DFT results

Cl$_{12}$CsNa$_{3}$Pb$_{4}$ [Im$\bar{3}$, no. 204] by r2SCAN+rVV10 → principal component of the electric field gradient at the cesium site 0.00 ×10²¹ V/m², principal component of the electric field gradient at the sodium site 1.73 ×10²¹ V/m², Na quadrupolar asymmetry parameter η$_{Q}$ 0.16, absolute value of the nuclear quadrupole coupling constant of sodium 4.34 MHz, highest nuclear quadrupole resonance frequency of sodium 2.18 MHz, principal component of the electric field gradient at the lead site 0.36 ×10²¹ V/m²
VIr on AlGaN2(10-10) by r2SCAN → γ$_{int}$ 1.88 J/m²
C$_{13}$H$_{11}$N$_{3}$O$_{3}$ [Pc, no. 7] by r2SCAN+rVV10 → mean atomic volume 9.3 Å^3/atom
AsF$_{8}$Sb [P2$_{1}$/m, no. 11] by r2SCAN+rVV10 → Sb 5s orbital occupancy per atom 0.6, centre of gravity of the occupied Sb 5s states with respect to the top of the valence band -7.76 eV, Sb 5p orbital occupancy per atom 0.8, centre of gravity of the occupied Sb 5p states with respect to the top of the valence band -4.45 eV, As 4s orbital occupancy per atom 1.6, centre of gravity of the occupied As 4s states with respect to the top of the valence band -5.56 eV
Fe$_{3}$Ge [Fm$\bar{3}$m, no. 225], +3% biaxial strain in the (110) plane by r2SCAN+SOC → total magnetic moment per atom 1.87 μB per atom [lab value: unstrained Fe3Ge (Fm-3m): saturation moment per atom = 1.323 μB (saturation magnetisation)]
potassium sulfite [P$\bar{3}$m1, no. 164] by r2SCAN → band-gap shift per unit pressure 28.0 meV/GPa, calculated change in band gap per unit volumetric strain -0.92 eV, calculated direct-gap volume deformation potential a$_{V}$ -1.38 eV, hydrostatic bulk modulus 32.8 GPa
InLa$_{3}$NiS$_{7}$ [P6$_{3}$, no. 173], (10$\bar{1}$0) slab by r2SCAN (remark: on (10−10), next to In and S) → E$_{ads}$(dissociated H$_{2}$, adjacent fragments, r2SCAN) 0.52 eV
Hg$_{3}$K$_{5}$NaPbSn$_{2}$ [Ama2, no. 40] by HSE06 with spin-orbit coupling → calculated bandgap 0.19 eV
Ni$_{2}$PtSc [P4/mmm, no. 123] by r2SCAN → modulus of the Ni atomic spin moment with SO coupling 0.41 μB, total spin moment (SOC included) 0.66 μB per formula unit
Sc$_{x}$Y$_{1-x}$Se (x = 0.233) [Fm$\bar{3}$m, no. 225], chemically disordered alloy by r2SCAN → ΔE$_{f}$ -1.95 eV atom⁻¹
CuK$_{5}$Sb$_{2}$ [R$\bar{3}$m, no. 166] by r2SCAN+rVV10 → upper limit of the phonon spectrum 255 cm^-1, highest zone-centre LO frequency 255 cm^-1, average phonon frequency ⟨ω⟩ 96 cm^-1, Debye temp. (from avg. phonon frequency) 184 K, width of the largest phonon bandgap 94 cm^-1, E$_{ZPE}$ 17.8 meV atom⁻¹
KLaSe$_{4}$ [P4/nbm, no. 125] by r2SCAN+rVV10 shifted to the HSE06 gap → refractive index at 589 nm (E ⊥ c) 2.99, refractive index along the c axis at 589 nm 2.33
Cl$_{6}$Mn$_{2}$Zn [C2/c, no. 15] by r2SCAN+U+rVV10 → ΔE$_{f}$ -1.49 eV atom⁻¹
As$_{2}$Au$_{4}$Ba [C2/m, no. 12], (100) slab, 8.0 Å film by HSE06 → D(E) averaged from about 0.2 eV below to about 0.2 eV above E$_{F}$ 0.153 states/eV per atom
Cu$_{4}$PdY [R3m, no. 160] by r2SCAN → calculated density 8.317 g cm⁻³, mean nearest-neighbour (NN) spacing 2.582 Å, a-axis length 4.897 Å, c 12.96 Å, Cu-site bond distance averaged over the first neighbor shell 2.729 Å
PbTi2O6 [C2/m], interstitial Pb by HSE06 (remark: further charges may be stable) → transition level (4+/3+) above E$_{v}$ 2.07 eV, transition level (4+/3+) below E$_{c}$ 0.15 eV, triple donor level (3+/2+) above E$_{v}$ 2.14 eV, triple donor level (3+/2+) below E$_{c}$ 0.09 eV, double donor level (2+/+) above E$_{v}$ 2.19 eV, double donor level (2+/+) below E$_{c}$ 0.04 eV